First-principles data

Within r²SCAN+rVV10, PtIn₂Bi₂Se₂ (space group C2/m) is found to have a ρ × λ (worst axis) of 52.7 ×10⁻¹⁶ Ω m².
Within PET-OMAD-S (machine-learned potential), In₂GaAlAs₄ (space group Cm) (fixed In₂GaAlSb₄ cell) (remark: without LO-TO splitting) is found to have a highest phonon wavenumber at q = 0 (without LO–TO splitting) of 262 cm-1.
Within DFT-r2SCAN, Ta₃Nb (space group Fm-3m) is found to have an electronic DOS at the Fermi energy of 1.27 per eV per atom.
Sr₂InSnSe₅ (space group Cmc2₁) was studied in r²SCAN+rVV10, where its electronic DOS at the Fermi energy equals 0.43 per eV per atom.
Cr₄GeSiC₂ (space group P-6m2) was studied in r²SCAN + SOC, where its magnetic polarization J (spin only) equals 0.20 T.
BaCaTe₄ (space group P4/nbm) was studied in DFT-r2SCAN, where its E_f equals -1.3 eV atom⁻¹.
Within r²SCAN+U, Pu2O3 (space group Ia-3) is found to have a μ_O of -0.05 μ_B.
Within DFT-r2SCAN, SrHfP₂ (space group R3m) is found to have an E_f of -1.3 eV atom⁻¹.
P6/mmm TaB2(0001) on Pm-3m VRh3(111) was studied in r²SCAN+rVV10, where its W_sep equals 5.86 J m-2, its closest atomic contact across the interface equals 2.48 Å and its contact potential difference V_CPD equals -0.251 eV.
CsTi₂Cl₇ (space group P2/c) (at a temperature of 300 K) was studied in r²SCAN+U+rVV10, where its frequency ω at which the normalized cumulative κL reaches 50% equals 31 cm-1 and its frequency ω at which the normalized cumulative κL reaches 90% equals 170 cm-1.
Within r²SCAN with HSE06 band edges, Ho(Te) in paratellurite (tellurium dioxide) (growth conditions giving the lowest defect formation energy) is found to have a formation energy (charge -1, Fermi level at VBM) of 3.12 eV.
Within Boltzmann equation in the hybrid HSE06, Sr₂Zr₇O₁₆ (space group R-3) is found to have a relative coherence contribution to the lattice thermal conductivity at room temperature (BTE, HSE06) of 12.58 %, a max/min LTC anisotropy at room temperature (DFT-HSE06 + BTE) of 1.18, a HSE06 Boltzmann-transport lattice thermal conductivity κl along the poorest-conducting direction at room temperature of 5.44 W/(m K), a mean ratio of phonon linewidth to phonon frequency at room temperature from the Boltzmann equation with HSE06 force constants of 2.41 %, an orientationally averaged κph at room temperature from the BTE with HSE06 force constants of 5.76 W/(m K) and an orientation-averaged phonon thermal conductivity at room temperature for a crystallite size of 20 nm, calculated with the HSE06 hybrid functional of 2.61 W/(m K).
Within DFT-r2SCAN, NaInNb(PO₄)₃ (space group R-3) is found to have an E_f of -2.5 eV atom⁻¹.
Within PET-OMat-S (machine-learned potential), GaAl3As2Sb2 (space group Cm) is found to have a cell volume per atom of 27 Å^3/atom.
Within DFT-r2SCAN, Sc6MoSb2 (space group P-62m) is found to have an electronic DOS at the Fermi energy of 0.40 per eV per atom.
Within PBEsol on HSE06 bands, electrons in the conduction band of wurtzite boron phosphide is found to have a conductivity effective mass along a at room temperature of 0.41 m₀ and a m*_cond (∥ c, 300 K) of 0.24 m₀.
Within rigid-ion Morse (force field), magnesium orthosilicate (Mg₂SiO₄) (space group P-3m1) (-1.2% axial strain in the [1-100] direction) is found to have a cell volume per atom of 11 Å^3/atom. In the lab, unstrained Mg2SiO4 (Pnma) shows a volume of 10.37 Å³/atom (diffraction).
AgRuH₂Cl₈ (space group P-1) was studied in r²SCAN+rVV10, where its energy separation to the next valence band of the same spin equals 0.01 eV.
AgCuIn₂Te₄ (space group I-42m) (under biaxial strain of +2% in the (001) plane) was studied in DFT-HSE06, where its cell volume per atom equals 33 Å^3/atom.
Pa₂ZnSi₃ (space group P-6m2) was studied in DFT-r2SCAN, where its calculated bandgap equals 0.0 eV.
Sr₂HfTe₄ (space group Pbam) was studied in r²SCAN+rVV10, where its electron density-of-states effective mass equals 1.0 m₀, its conduction band effective density of states Nc at room temperature equals 2.5e+19 cm⁻³, its energy separation to the next conduction band equals 0.00 eV, its effective hole mass equals 0.49 m₀, its valence-band density-of-states effective mass equals 0.47 m₀ and its effective density of states in the valence band at room temperature equals 8.1e+18 cm⁻³.
cubic perovskite cesium tantalate was studied in WC, where its calculated bandgap equals 1.8 eV.
Rb₃KU₂Se₆ (space group C2/m) was studied in r²SCAN+rVV10, where its principal EFG component Vzz at the K site equals 1.90 ×10²¹ V/m², its K quadrupolar asymmetry parameter ηQ equals 0.75, its modulus of the potassium nuclear quadrupole coupling e²Qq/h equals 2.76 MHz and its maximum potassium nuclear quadrupole resonance (NQR) frequency equals 1.51 MHz.
Within r²SCAN shifted to the HSE06 gap + SOC, BaAgNpO₅ (space group C2/c) is found to have a calculated onset–gap separation (E_onset − E_gap) of 0.04 eV, an energy at which direct absorption first reaches 10 per micrometre of 2.96 eV, an α at 589 nm (direct transitions only) of 0.00 per μm and a photovoltaic efficiency limit of a 0.5 μm film from direct optical transitions of 16.4 %.